DFT results

Formula & Space group & Case & Method & Remark & Result & experimental value \\
\hline
AlZnMgCa & F$\bar{4}$3m & at p = 4.5 GPa & DFT (PBEsol) & - & density of states within about 0.2 eV of the Fermi energy 0.287 states/eV per atom; average Fermi velocity 9.354 10⁵ m/s & - \\
La2Er2In2O & I4/mmm & - & DFT (PBEsol) & doubtful: the average over energy may be far from the value at the Fermi level itself, and can even change the other way & density of states within about 0.2 eV of the Fermi energy 1.806 states/eV per atom & - \\
LuCo2Ge2 & I4/mmm & (100) surface, 5.8 Å film & hybrid DFT (HSE06) & - & density of states within about 0.2 eV of the Fermi energy 0.429 states/eV per atom & - \\
IrSrO$_{3}$ & Imma & - & DFT (PBEsol) & - & density of states within about 0.2 eV of the Fermi energy 0.723 states/eV per atom & - \\
Al$_{2}$AuPtCa & P4/nmm & - & r2SCAN+SOC & - & density of states within about 0.2 eV of the Fermi energy 0.482 states/eV per atom & - \\
Ni$_{2}$Zr$_{3}$Si$_{4}$ & C2/m & - & HSE12s & - & density of states within about 0.2 eV of the Fermi energy 0.288 states/eV per atom & - \\
Ir3Si2Al & P4/mmm & - & hybrid DFT (HSE06) & - & density of states within about 0.2 eV of the Fermi energy 0.220 states/eV per atom & - \\
CuHfP & P$\bar{6}$m2 & - & DFT (r2SCAN) & - & density of states within about 0.2 eV of the Fermi energy 0.090 states/eV per atom; arithmetic mean of the Voigt and Reuss shear moduli 90.05 GPa; Hill Young's modulus E$_{H}$ 230.6 GPa; elastic stiffness constant C$_{11}$ 304.9 GPa; elastic stiffness constant C$_{12}$ 151.9 GPa; elastic stiffness constant C$_{13}$ 110.4 GPa & - \\
Ni$_{2}$TiSi$_{2}$ & P4/mbm & lattice parameters set to MoNi$_{2}$Si$_{2}$ values & SOGGA11 & - & density of states within about 0.2 eV of the Fermi energy 0.638 states/eV per atom & - \\
CoSn$_{2}$ (cobalt distannide) & I4/mcm & - & vdW-DF-C09 & - & density of states within about 0.2 eV of the Fermi energy 0.500 states/eV per atom & - \\
MnNb$_{5}$ & P4/mmm & uniaxial ε_[100] = +2%, ε$_{⊥}$ = 0 & DFT (r2SCAN) & - & density of states within about 0.2 eV of the Fermi energy 0.961 states/eV per atom; E(ε) − E(0) 5.733 meV/atom; axial stress under uniaxial loading (tensile positive) 5.463 GPa & - \\
V2NbSb & Ama2 & on the lattice of Ti2NbSb & DFT (PBEsol) & - & density of states within about 0.2 eV of the Fermi energy 0.749 states/eV per atom & - \\
Pb$_{3}$Cu$_{2}$Se$_{2}$Te$_{3}$ & R3m & - & DFT (PBEsol) & - & density of states within about 0.2 eV of the Fermi energy 0.459 states/eV per atom & - \\
Ga$_{3}$CuAgNi$_{3}$ & Pmm2 & +0.75% (100) biaxial strain & DFT (r2SCAN) & - & density of states within about 0.2 eV of the Fermi energy 0.470 states/eV per atom; E(ε) − E(0) 0.839 meV/atom; mean in-plane stress σ$_{∥}$ (positive = tensile) 1.437 GPa & - \\
Mo$_{2}$W$_{3}$ & R$\bar{3}$m & - & DFT (r2SCAN) & - & density of states within about 0.2 eV of the Fermi energy 0.436 states/eV per atom & - \\
ZrFe$_{4}$Hf & F$\bar{4}$3m & - & GAM & - & density of states within about 0.2 eV of the Fermi energy 0.552 states/eV per atom; spin polarisation of the electronic states near the Fermi level 0.13 %; largest atomic spin magnetic moment 2.208 Bohr magnetons & - \\
VCu & Cmmm & - & BEEF-vdW & - & density of states within about 0.2 eV of the Fermi energy 1.143 states/eV per atom; average Fermi velocity 2.620 10⁵ m/s & - \\
NbInS$_{3}$ & P2$_{1}$/m & +1% (100) biaxial strain & r2SCAN+D3(BJ) & - & density of states within about 0.2 eV of the Fermi energy 0.202 states/eV per atom; E(ε) − E(0) 1.342 meV/atom; mean in-plane stress σ$_{∥}$ (positive = tensile) 1.184 GPa & - \\
NiAuPb2 & P-3m1 & -2.4% biaxial strain in the (10-10) plane & hybrid DFT (HSE06) & - & density of states within about 0.2 eV of the Fermi energy 0.423 states/eV per atom; average Fermi velocity 9.258 10⁵ m/s; mean in-plane stress σ$_{∥}$ (positive = tensile) -2.203 GPa & - \\
Ti$_{2}$ZnFeO$_{6}$ & R3 & - & DFT (PBEsol) & - & density of states within about 0.2 eV of the Fermi energy 0.533 states/eV per atom; spin polarisation of the electronic states near the Fermi level -100 %; largest atomic spin magnetic moment 3.506 Bohr magnetons & - \\
CoAgB & P4/nmm & - & DFT (PBEsol) & - & density of states within about 0.2 eV of the Fermi energy 0.420 states/eV per atom; arithmetic mean of the Voigt and Reuss shear moduli 54.79 GPa; Hill Young's modulus E$_{H}$ 149.1 GPa; elastic stiffness constant C$_{11}$ 278.8 GPa; elastic stiffness constant C$_{12}$ 98.19 GPa; elastic stiffness constant C$_{13}$ 157.6 GPa & - \\
CuAl3 & P21/m & on the lattice of AgAl3 & DFT (r2SCAN) & - & density of states within about 0.2 eV of the Fermi energy 0.338 states/eV per atom & - \\
ZnNiNa$_{2}$O$_{4}$ & P2/m & under uniaxial strain of +2.4% in the [100] direction & DFT (PBEsol) & - & density of states within about 0.2 eV of the Fermi energy 0.343 states/eV per atom; E(ε) − E(0) 3.002 meV/atom; axial stress under uniaxial loading (tensile positive) 3.985 GPa & - \\
Cu2HgGeS2Te2 & Fmm2 & - & WC & - & density of states within about 0.2 eV of the Fermi energy 0.118 states/eV per atom & - \\
In$_{4}$La$_{3}$Mg$_{2}$(1 1 0) & C2/m & 9.0 Å thick film & r2SCAN+SOC & - & density of states within about 0.2 eV of the Fermi energy 0.571 states/eV per atom & - \\
ZnMnSrAs & P4/nmm & - & HISS & - & density of states within about 0.2 eV of the Fermi energy 0.354 states/eV per atom; spin polarisation of the electronic states near the Fermi level -36.10 %; largest atomic spin magnetic moment 4.495 Bohr magnetons & - \\
gupeiite (triiron silicide) & - & under uniaxial strain of -2.4% in the [001] direction & hybrid DFT (HSE06) & - & density of states within about 0.2 eV of the Fermi energy 0.279 states/eV per atom; spin polarisation of the electronic states near the Fermi level -15.28 %; largest atomic spin magnetic moment 2.957 Bohr magnetons; E(ε) − E(0) -38.14 meV/atom; axial stress under uniaxial loading (tensile positive) 9.744 GPa & unstrained Fe3Si (Fm-3m): ordered moment 1.2 μB (for Fe) \\
NbHf$_{3}$N$_{4}$ & P$\bar{6}$m2 & - & HSE12s & - & density of states within about 0.2 eV of the Fermi energy 0.305 states/eV per atom & - \\
Nb4Ru5Co & C2/m & (100) surface, 13.3 Å film & DFT (r2SCAN) & - & density of states within about 0.2 eV of the Fermi energy 0.665 states/eV per atom & - \\
Hf3TaN4 & Pmm2 & +0.75% uniaxial strain along [100] & rev-vdW-DF2 & - & density of states within about 0.2 eV of the Fermi energy 0.313 states/eV per atom & - \\
hcp cobalt & - & under uniaxial strain of -0.8% in the [1$\bar{1}$00] direction & HISS & - & density of states within about 0.2 eV of the Fermi energy 0.460 states/eV per atom; spin polarisation of the electronic states near the Fermi level -55.49 %; largest atomic spin magnetic moment 2.086 Bohr magnetons & unstrained Co (P63/mmc): ordered moment 1.72 μB (for Co, 0 K, neutron diffraction) \\
Au$_{2}$Pt$_{3}$Ti & Cmmm & - & HISS & - & density of states within about 0.2 eV of the Fermi energy 0.331 states/eV per atom & - \\